Computed values

According to r2SCAN+rVV10, NaB(OH)4 [P21/c] has a bulk modulus B0 of 32 GPa.
According to r2SCAN+rVV10, Reuss's bound at 300 K, B1 strontium telluride has a bulk modulus B0 of 35 GPa. As measured, it has a bulk modulus of 40 GPa (powder, high-pressure X-ray diffraction).
At the r²SCAN level, Mg4CaO5 [C2/m] shows a bulk modulus B0 of 149 GPa.
According to r²SCAN, NbRaO3 [Pm-3m] has a bulk modulus B0 of 181 GPa.
At the rVV10 level, hcp Gd [P63/mmc] shows a bulk modulus B0 of 38 GPa. As measured, Gd (P63/mmc) has a bulk modulus of 37.9 GPa (α, close-packed hexagonal, 300 K).
At the r²SCAN level, Cu2ZrIn [P63/mmc] shows a bulk modulus B0 of 128 GPa.
At the rVV10 level, InSbS3 [P3m1] shows a bulk modulus B0 of 40 GPa.
At the BEEF-vdW level, CdSc2CSn [P4/mmm] shows a bulk modulus B0 of 87 GPa.
According to r2SCAN+rVV10, Be3ZnCd4S8 [P-4] has a bulk modulus B0 of 77 GPa.
At the r²SCAN level, GaFe3C [R-3m] shows a bulk modulus B0 of 159 GPa.
At the r2SCAN+rVV10 level, B4AsP3 [P-43m] shows a bulk modulus B0 of 164 GPa.
According to r²SCAN, Pd5GeP [P4/mmm] has a bulk modulus B0 of 177 GPa.
At the r²SCAN level, CaAl2Ge2 [P-3m1] shows a bulk modulus B0 of 64 GPa.
At the HSE level, AgAuYCa [F-43m] shows a bulk modulus B0 of 61 GPa.
At the r2SCAN+rVV10 level, La4AuAsS2 [P2/m] shows a bulk modulus B0 of 75 GPa.
At the r²SCAN level, Zn2Cu5Ge [I4/mmm] shows a bulk modulus B0 of 138 GPa.
According to r²SCAN, BiNi2Y5 [I4/mcm] has a bulk modulus B0 of 63 GPa.
According to r2SCAN+rVV10, Bi2AuAgSr2 [P-6m2] has a bulk modulus B0 of 46 GPa.
At the r²SCAN level, Ba2Mn2P2N [C2/m] shows a bulk modulus B0 of 55 GPa.
At the r²SCAN level, Ga6Co7Cr3 [P-4m2] shows a bulk modulus B0 of 165 GPa.
At the r2SCAN+rVV10 level, C13H12N4O [P21] shows a bulk modulus B0 of 12 GPa.
At the r²SCAN level, HfNiP [P-6m2] shows a bulk modulus B0 of 194 GPa.
At the r²SCAN level, BiIn3Pd12 [P4/mmm] shows a bulk modulus B0 of 156 GPa.
According to r²SCAN, LaYPtZn [Amm2] has a bulk modulus B0 of 72 GPa.
At the r²SCAN level, GaPd2Sr2 [Immm] shows a bulk modulus B0 of 53 GPa.
According to GGA-PBEsol, TaCo2Al3 [P4/mmm] has a bulk modulus B0 of 182 GPa.
According to r²SCAN, ordered AgGa0.5Al0.5O2 [P-3m1] has a bulk modulus B0 of 167 GPa.
At the MACE-MPA-0 (machine-learned potential) level, Y3CuZn2 [P4/mmm] shows a bulk modulus B0 of 62 GPa.
At the r²SCAN level, Zr5ScN6 [C2/m] shows a bulk modulus B0 of 256 GPa.
At the r²SCAN level, TaMo [Cmmm] shows a bulk modulus B0 of 235 GPa.
At the r2SCAN+U level, VMg3O4 [Pm-3m] shows a bulk modulus B0 of 172 GPa.
According to r²SCAN, HfPa2SiN2 [P63/mmc] has a bulk modulus B0 of 168 GPa.